Within r2SCAN+rVV10, Sc<sub>4</sub>AgC<sub>2</sub>I (R-3m, rhombohedral) is found to have a density of 5.08 g/cm³, a cohesive energy of 5.28 eV/atom and a states at Fermi level of 0.624 per eV per atom. A two-dimensional structure of W<sub>2</sub>MoS<sub>6</sub> (Cm, monoclinic) (1 layer) was studied in rVV10, where its cleavage energy equals 0.45 J/m2. Within r2SCAN, Sr<sub>2</sub>CuCrO<sub>3</sub>S (P4/nmm, tetragonal) is found to have a density of 5.27 g/cm³ and a cohesive energy of 5.10 eV/atom. Within PBEsol, MgZnSe<sub>2</sub> (R-3m, rhombohedral) (-1.2% uniaxial strain along [0001]) is found to have a lattice constant a of 3.804 Å, a lattice constant c of 18.36 Å, a density of 5.360 g/cm³, a mean distance to the nearest neighbour of 2.659 Å, a shortest distance from Mg to its first shell of neighbours of 2.714 Å and a longest distance from Mg to its first shell of neighbours of 2.714 Å. Within PBEsol+DMFT at 600 K, BaLa2Cr2TiO9 (P-3m1) (double counting: following, kelvin: 600) is found to have a magnetic ions' share of the states at the poorer edge of the gap by DMFT, taken as 0 if there is no gap or a wide band sets it of 33 %. CaRh<sub>3</sub>B<sub>2</sub> (P6/mmm, hexagonal) was studied in r2SCAN, where its density equals 7.89 g/cm³, its energy above competing phases equals -10 meV/atom, its cohesive energy equals 5.82 eV/atom and its states at Fermi level equals 0.18 per eV per atom. Within LDA, hcp cadmium is found to have a computed band gap of 0.00 eV. Measurements on it find a band gap of 0 eV (a metal, no gap). Cs<sub>6</sub>Tl<sub>2</sub>Pb<sub>3</sub>Sn<sub>4</sub> (P1, triclinic) was studied in r2SCAN, where its density equals 4.97 g/cm³, its energy above competing phases equals 16 meV/atom and its cohesive energy equals 2.31 eV/atom. Within PBEsol, pyrite-type MgSe<sub>2</sub> is found to have a hole mass (harmonic mean over directions) of 0.707 m_e. Ba<sub>2</sub>Ga<sub>3</sub>PbH<sub>3</sub> (P3m1, trigonal) was studied in HSE06, where its computed band gap equals 0.00 eV. KH (Fm-3m) was studied in PBEsol, where its volume equals 21.7 Å³/atom. When it is measured, the volume is 23.15 Å³/atom (diffraction). Pa<sub>4</sub>VSeS<sub>4</sub> (R3m, rhombohedral) was studied in r2SCAN, where its density equals 9.49 g/cm³, its energy above competing phases equals 56 meV/atom, its cohesive energy equals 5.99 eV/atom and its states at Fermi level equals 1.13 per eV per atom. AlB<sub>3</sub>N<sub>4</sub> (P-4m2, tetragonal) (-1.5% biaxial strain in the (100) plane) was studied in PBEsol, where its lattice constant c equals 7.660 Å, its density equals 3.559 g/cm³, its mean distance to the nearest neighbour equals 1.605 Å, its shortest distance from Al to its first shell of neighbours equals 1.801 Å, its longest distance from Al to its first shell of neighbours equals 1.810 Å and its strain normal to the (100) plane equals 0.467 %. Within r2SCAN+rVV10, HgPb<sub>3</sub> (Pm-3m, cubic) is found to have a net moment of 0.00 μB/atom. Within WC, TaGa<sub>3</sub> (I4/mmm, tetragonal) (on the lattice of TaAl3) (remark: doubtful) is found to have a mean Fermi velocity of 3.617 10⁵ m/s. Within r2SCAN+rVV10, BaSiC (P4/nmm, tetragonal) is found to have a density of 3.67 g/cm³, an energy above competing phases of 740 meV/atom and a cohesive energy of 4.58 eV/atom. Within optB88-vdW, calcium cyanamide (R-3m, rhombohedral) (on the lattice of CdCN2) is found to have a lowest optical phonon at the zone centre (negative if imaginary) of 262.5 cm⁻¹. yttrium tantalate (I-4m2, tetragonal) was studied in r2SCAN (remark: doubtful), where its mean electron mass equals 0.52 m_e. L12 Au<sub>3</sub>Pd was studied in LDA, where its mean Fermi velocity equals 9.431 10⁵ m/s. Within r2SCAN, NbFeB (P-62m, hexagonal) is found to have a shear modulus of 170 GPa and a Young's modulus of 411 GPa. Within PET-OMAD-S (machine-learned potential), titanium orthosilicate (F-43m, cubic) (remark: without LO-TO splitting) is found to have a top optical phonon of 1057 cm-1. Within r2SCAN, γ-tin nitride is found to have a mean electron mass of 0.12 m_e. AlBS3 (Cc) was studied in r2SCAN, where its volume equals 18.1 Å³/atom. PbFCl-type lanthanum fluoride selenide (P4/nmm, tetragonal) was studied in HSE06, where its computed least direct gap equals 1.99 eV. In the lab, LaSeF (P4/nmm) shows a band gap of 2.3 eV (powder, diffuse reflectance).